Co2B (space group P63/mmc) by GGA-PBEsol => elastic stiffness coefficient c<sub>13</sub> 232.9 GPa, elastic stiffness coefficient c<sub>33</sub> 474.9 GPa, elastic stiffness coefficient c<sub>44</sub> 127.5 GPa, maximum spin magnetic moment on a single atom 0.749 μB, isotropic Poisson ratio (VRH) 0.315, polycrystalline longitudinal sound velocity 7.052 km s⁻¹; vs measured: Co2B (tetragonal CuAl2-type, I4/mcm): ordered moment 0.8 μB (for Co)